Calculated properties

At the DFT-r2SCAN level, orthorhombic GeS (space group Pnma) shows a mean atomic volume of 22.1 Å3/atom. Measurements on GeS (Pnma) find a volume of 20.48 Å³/atom (diffraction).

At the PBEsol+DMFT level, tetragonal Ca₄CoCuAg₂N₂ (space group I4/mmm) (at the lattice parameters of Sr₄CoCuAg₂N₂) shows a largest long-lived d-shell local moment in the paramagnetic state of 2.792 μB and a maximum equal-time d-shell moment of 2.932 μB.

At the DFT-r2SCAN level, the tetragonal HfVGe (101) surface (space group I4/mmm) (outermost layer a half layer of V, subsurface Hf) shows a work function of 3.46 eV.

At the PET-OMAD-S (machine-learned potential) level, WMo4Rh5 (space group P4/mmm) shows a polycrystalline shear modulus in the Voigt-Reuss-Hill approximation of 141.8 GPa, a modulus of elasticity (Hill average) of 361.0 GPa, an elastic tensor component C11 of 527.8 GPa, an elastic tensor component C12 of 86.70 GPa, an elastic tensor component C13 of 174.3 GPa and an elastic tensor component C33 of 454.9 GPa.

At the r2SCAN+rVV10 level, monoclinic Rb₂DyHoTe₄ (space group P2/m) shows a formation energy per atom of -1.65 eV per atom.

According to r2SCAN+rVV10 with HSE06 band edges, a Zr₂InN (0001)/RbIO₃ (112̄0) Schottky contact (remark: this method failed a lab check: a barrier's change between two metals on one substrate) has an n-type Schottky barrier of 1.23 eV and a p-type Schottky barrier of 2.36 eV.

At the r2SCAN+rVV10 level, orthorhombic Rb₂ZnSe₂ (space group Ibam) shows a theoretical E_g^dir of 2.69 eV.

At the DFT-r2SCAN level, cubic K₃Hg₄F₁₂ (space group Im3̄) shows an interband imaginary permittivity ε″ at 0.5 eV of 0.95, an interband imaginary permittivity ε″ at 0.75 eV of 0.25, an interband imaginary permittivity ε″ at 1 eV of 0.10, an interband imaginary permittivity ε″ at 1.25 eV of 0.05, an interband imaginary permittivity ε″ at 1.5 eV of 0.03 and an interband imaginary permittivity ε″ at 2 eV of 0.03.

At the r2SCAN with spin–orbit coupling level, electrons in alpha-PbO2-type GeO2 (space group Pbcn) shows a Seebeck coefficient α for a doping density of 1e+18/cm³ at 600 K of -404 μV K⁻¹, a Seebeck coefficient α for a doping density of 1e+19/cm³ at 600 K of -214 μV K⁻¹ and a Seebeck coefficient α for a doping density of 1e+20/cm³ at 600 K of -71 μV K⁻¹.

At the r2SCAN+rVV10 level, RbO (001) with a LaYO₃ (100) overlayer shows an ideal work of separation (W_sep) of 0.259 J/m2, a shortest interfacial contact distance of 2.95 Å and an interfacial dipole energy of 1.05 eV.

According to r2SCAN+rVV10, triclinic C₆H₈Cl₂CuN₄ (space group P1̄) has a m(Cu) of 0.63 μB.

At the PET-OMat-S (machine-learned potential) level, orthorhombic Cu₃Ni₃Sn₂ (space group Fmmm) shows a lowest Γ-point phonon frequency excluding acoustic modes (imaginary reported as negative) of 59.10 cm^-1.

At the r2SCAN+D3(BJ) level, an isolated sheet of monoclinic In₅GaTeSe₅ (space group Cm) (number of layers: 2) shows a cleavage energy E_cl of 0.26 J/m2.

At the r2SCAN with spin–orbit coupling level, Ba2SrBN3 (space group P4/mmm) (remark: The undoped crystal's own electrons and holes change the coefficient by 10 μV/K or more up to 10¹⁸ per cm³ at 900 K, and the second set's often at heavier doping and lower temperature too. Those values hang on the gap, and on giving electrons and holes the same relaxation time. r2SCAN usually makes a gap too narrow) shows a thermopower S (undoped, T = 600 K) of -244 μV K⁻¹ and a thermopower S (undoped, T = 900 K) of -166 μV K⁻¹.

At the rVV10 level, trigonal ordered Hf₀.₅Ti₀.₅S₀.₅Se₁.₅ (space group P3m1) (pressure: 1.5 GPa) (remark: without LO-TO splitting) shows a highest-frequency Γ mode without LO–TO splitting of 311 cm^-1.

At the r2SCAN+rVV10 and r2SCAN level, rhombohedral SmSI (space group R3̄m) shows a vibrational frequency with the highest IR intensity of 256 cm^-1, an IR intensity of the most intense mode of 602 km/mol, a ΣI_IR of 801 km/mol and a highest LO frequency of the IR-active modes of 311 cm^-1.

According to DFT-HSE06, Al2S3 (space group R-3c) has a theoretical E_g^dir of 3.69 eV. In the lab, Al2S3 (α, P61) shows a band gap of 4.1 eV (300 K).

According to DFT-r2SCAN, BaV6Se8 (space group R-3) has a maximum spin moment within an atomic sphere of 1.77 μB.

According to r2SCAN+rVV10, TlLuTe2 (space group R-3m) has a mean atomic volume of 33.0 Å3/atom.

At the DFT-r2SCAN level, orthorhombic SnP₂N₄ (space group Cmm2) (for T = 600 K) shows a lattice thermal conductivity of 6.3 W m⁻¹ K⁻¹, a lattice thermal conductivity κ_pure of isotopically pure material of 6.3 W m⁻¹ K⁻¹, a κ_L at 100 nm grain size of 3.3 W m⁻¹ K⁻¹, a lattice contribution to the thermal diffusivity of 2.5 mm²/s, an isochoric volumetric heat capacity of 2.54 MJ/(m³ K) and a heat-capacity-weighted relative anharmonic linewidth (% of phonon frequency) of 1.5.

According to DFT-HSE06, Ca at an interstitial site (Caᵢ) in a-TiO (atomic ratio Ti:O = 33.3:66.7) (site-averaged) (remark: this method failed its lab check; a learned potential made the glass; the carrier often lies away from the defect) has a (+/2+) defect level above the top of the valence band of 3.45 eV, a (+/2+) defect level below the bottom of the conduction band of 0.79 eV, a (0/+) defect level above the top of the valence band of 3.59 eV and a (0/+) defect level below the bottom of the conduction band of 0.65 eV.

According to DFT-r2SCAN, the (201) surface of Mo3B2 (space group P4/mbm) (ending in B over Mo) has an E_surf of 2.82 J/m2.

According to DFT-PBEsol, tetragonal Ca₄CuZn (space group P4/mmm) has a lowest Γ-point phonon frequency excluding acoustic modes (imaginary reported as negative) of 49.78 cm^-1, an e-ph resistivity at room temperature (I ∥ ab) of 21.10 μΩ-cm, a phonon resistivity ρ_ph parallel to c at room temperature of 17.40 μΩ-cm, a λ_e-ph of 0.282 and an electronic mean free path at room temperature of 8.561 nm.

According to DFT-r2SCAN, tetragonal MnIr₄Al₅ (space group P4/mmm) has a modulus of rigidity (G) of 119 GPa, an E of 297 GPa, a Poisson ratio of 0.25, a crystallographic density D_x of 11.8 g cm⁻³, a bulk modulus of 194 GPa and a universal anisotropic index of 0.49.

According to r2SCAN+rVV10, CaPbMnSe3 (space group Cmcm) has a formation energy per atom of -1.22 eV per atom.

At the r2SCAN+rVV10 level, WC (101̄1) with a Pt₅Se₄ (001) overlayer shows an ideal work of separation (W_sep) of 2.64 J/m2, a shortest interfacial contact distance of 2.45 Å and a contact potential across the interface of 0.97 eV.

According to r2SCAN+rVV10, triclinic Ce(H₂PO₂)₃·H₂O (space group P1̄) has an elastic constant C11 of 70.8 GPa, an elastic constant C12 of 15.9 GPa, an elastic constant C13 of 11.2 GPa, an elastic constant C22 of 45.0 GPa, an elastic constant C23 of 15.3 GPa and an elastic constant C33 of 49.0 GPa.

At the DFT-r2SCAN level, monoclinic La₂Zr₃Sn₄ (space group P2₁/c) shows a number of electrons in occupied 5d states per La atom of 2.3, a centroid of the occupied La 5d PDOS (E_F = 0) of -1.92 eV, a number of electrons in occupied 4f states per La atom of 0.1, a centroid of the occupied La 4f PDOS (E_F = 0) of -1.38 eV, a number of electrons in occupied 4d states per Zr atom of 3.0 and a centroid of the occupied Zr 4d PDOS (E_F = 0) of -1.52 eV.

At the DFT-r2SCAN level, monoclinic Ba₄CuRe₂O₁₂ (space group C2/m) shows a formation energy per atom of -2.40 eV per atom.

According to DFT-r2SCAN, Ba2Y3Si2O8F5 (space group Pba2) (remark: signs depend on the cell's orientation) has a d33 (SHG) of 0.88 pm/V, a d32 (SHG) of -0.55 pm/V and a d31 (SHG) of 0.15 pm/V.

According to DFT-r2SCAN, tetragonal MoPt₂ (space group I4/mmm) has an orbital-resolved DOS at E_F for Mo 4d (eV⁻¹ per Mo atom) of 0.92 and an orbital-resolved DOS at E_F for Pt 5d (eV⁻¹ per Pt atom) of 0.43.

At the vdW-DF3-opt2 level, PbSnS2 (space group Cm) shows an exfoliation energy per unit area of 31.8 meV/Å².